Electron affinity
- C: 1.26 eV
- Pt: 2.13 eV
- Pr: 0.11 eV
- Fe: 0.15 eV
- Ni: 1.16 eV
- Zn: no stable anion
- Kr: no stable anion
- K: 0.50 eV
- U: 0.31 eV
- Ta: 0.33 eV